Experimental results

[experimental] Dy6FeSb2 (Fe2P type, P-62m, 9 atoms per cell, powder XRD): unit-cell volume = 239.3 Å³
[experimental] NaUF6 (NaTaF6 type, face-centred cubic, Fm-3m, Z = 4): unit-cell volume = 637.8 Å³
[experimental] PbTe (cubic, Fm-3m, 8 atoms per cell, 299 K): unit-cell volume = 269.8 Å³
[experimental] CuInSe2 (I-42d, Z = 4, X-ray powder diffraction at room temperature): unit-cell volume = 388.5 Å³
[experimental] UB2 (P6/mmm, Z = 1, diffraction): unit-cell volume = 33.84 Å³
[experimental] Ca2Al2SiO7 (gehlenite, P-421m, 24 atoms per cell): unit-cell volume = 298.6 Å³
[experimental] RbF (fcc, Fm-3m, 8 atoms per cell, 298 K): unit-cell volume = 180.5 Å³
[experimental] Cs7Cu6F19 (P21/c, Z = 2, diffraction): unit-cell volume = 1128 Å³
[experimental] KC2O2N8H3 (P-1, Z = 2, 293 K, diffraction): unit-cell volume = 357 Å³
[experimental] Cu2GeSe3 (Imm2, 12 atoms per cell, powder XRD): unit-cell volume = 257.3 Å³
[experimental] UH6C6O6 (Pnnm, 76 atoms per cell, 300 K, diffraction): unit-cell volume = 913.5 Å³
[experimental] Rb2SnCl6 (Fm-3m, Z = 4, diffraction): unit-cell volume = 1030 Å³
[experimental] Hf2GaSb3 (P-4m2, Z = 1, X-ray powder diffraction): unit-cell volume = 131.1 Å³
[experimental] Bi4Ge3O12 (eulytite, I-43d, 76 atoms per cell, 293 K, neutron diffraction): unit-cell volume = 1166 Å³
[experimental] Mg24Y5 (cubic, I-43m, Z = 2, phase in as-cast multiphase Mg-Ca-Mn-Zr-Y alloy, XRD): unit-cell volume = 1424 Å³
[experimental] LaNi2Si2 (I4/mmm, 10 atoms per cell, polycrystal, Guinier powder X-ray diffraction): unit-cell volume = 164.2 Å³
[experimental] NdTa7O19 (P-6c2, 54 atoms per cell, single crystal, 100 K, single-crystal XRD): unit-cell volume = 666.9 Å³
[experimental] PbTe (rock salt, Fm-3m, 8 atoms per cell, 1.2 K, neutron powder diffraction): unit-cell volume = 265.8 Å³
[experimental] PbI2 (Cd(OH)Cl type (C27), P63mc, 6 atoms per cell): unit-cell volume = 251 Å³
[experimental] KGdP4O12 (C2/c, 72 atoms per cell, diffraction): unit-cell volume = 963.4 Å³
[experimental] Rb2MnCl6 (Fm-3m, Z = 4, powder X-ray diffraction): unit-cell volume = 952.2 Å³
[experimental] GdFe2 (Fd-3m, 24 atoms per cell, powder, energy-dispersive XRD at zero pressure): unit-cell volume = 404.1 Å³
[experimental] Cs2RhCl6 ((NH4)2PtCl6 type, Fm-3m, 36 atoms per cell, X-ray powder diffraction): unit-cell volume = 1061 Å³
[experimental] NbSnNi2 (Fm-3m, 16 atoms per cell, experimental value quoted from Waki et al.): unit-cell volume = 233.4 Å³